DFT results

monoclinic In2NbVO8 (P2) by GGA-PBEsol => electron effective mass 2.18 electron masses
Cs2KNaOI2 (Immm), -1.2% biaxial strain in the (001) plane by GGA-PBEsol => energy relative to the unstrained cell 1.470 meV/atom, mean in-plane stress, positive in tension -0.554 GPa
trigonal Ti4WIr (P-3m1) by r²SCAN => elastic constant (C11) 271 GPa, elastic constant (C12) 146 GPa, elastic constant (C13) 141 GPa, elastic constant (C33) 229 GPa, elastic constant (C44) 77.6 GPa, elastic constant (C14) -2.6 GPa
orthorhombic Cu3PSe4 (Pmn21), under biaxial strain of -3% in the (001) plane by GGA-PBEsol => volume 19.3 Å³ per atom; vs lab value: unstrained Cu3PSe4 (Pmn21): volume = 20.39 Å³/atom (diffraction)
wurtzite AlN, Ni_Al defect by DD-RSH-CAM => emission width at 300 K (electron capture at charge 0) 0.67 eV
rhombohedral ordered In0.4Ga0.6As0.2Sb0.8 (R3m) by HSE => calculated smallest direct gap 0.209 eV
rhombohedral Sc2SbS (R-3m) by r²SCAN => unscreened plasma energy of free electrons 3.86 eV, least unscreened plasma energy over polarisations 3.03 eV, lowest plasmon 17.38 eV, sunlight absorbed by an opaque piece 55 %, daylight through a 10 nm film 37 %, width of hyperbolic range 0.08 eV
Mo2N (001)/AlInAs2 (001) [zincblende (100)] contact by r2SCAN+rVV10 with HSE06 band edges (remark: this method failed a lab check: a barrier's change between two metals on one substrate) => electron barrier 0.88 eV, hole barrier 0.52 eV